Computed values

| Compound | Space group | Theory | Atomic volume [Å3/atom] | measured |
|---|---|---|---|---|
| Ge | - | r2SCAN+rVV10 | 22.6 | volume 22.63 Å³/atom (diffraction) |
| Rb$_2$KAg$_3$Sb$_2$ | R$\bar{3}$m, rhombohedral | r²SCAN | 33.4 | - |
| Na$_2$PtS$_3$ | C2/m, monoclinic | r²SCAN | 19.2 | - |
| In$_{24}$Sn$_5$ | I$\bar{4}$3m, cubic | r²SCAN | 26.9 | - |
| Na$_2$LaBiS$_4$ | P2/m, monoclinic | r²SCAN | 24.7 | - |
| CsLa$_2$CuSe$_4$ | Cmcm, orthorhombic | r²SCAN | 30.5 | volume 29.83 Å³/atom (diffraction) |
| ordered Ge$_{0.75}$Sn$_{0.25}$O$_2$ | Pmmm, orthorhombic | PET-OMat-S (machine-learned potential) | 10.5 | - |
| Ca$_4$PtGa | C2/c, monoclinic | r²SCAN | 29.7 | - |
| AgCuCl$_6$ | P312, trigonal | GGA-PBEsol | 20.4 | - |
| RhBi$_2$ | C2/m, monoclinic | r2SCAN+rVV10 | 25.0 | RhBi2 (P21/c): volume 24.14 Å³/atom (diffraction) |
| ordered ZnTe$_{0.25}$S$_{0.25}$Se$_{0.5}$ | P1, triclinic | r²SCAN | 23.3 | - |
| Ca$_2$RhZn | P2$_1$/m, monoclinic | r²SCAN | 23.9 | - |